Simulation summary

paraelectric Bi2O9SrTa2 in I4/mmm, #139 by HSE06 → volume 13 Å³ per atom [measured: volume = 13.85 Å³/atom (diffraction)]
intermetallic YIrZn in Cmcm, #63 by BEEF-vdW → volume 19 Å³ per atom
Cu5Cr2O10 in P-1 by r²SCAN → volume 12 Å³ per atom
Rh2ZnSn in Fm-3m by r²SCAN → volume 15 Å³ per atom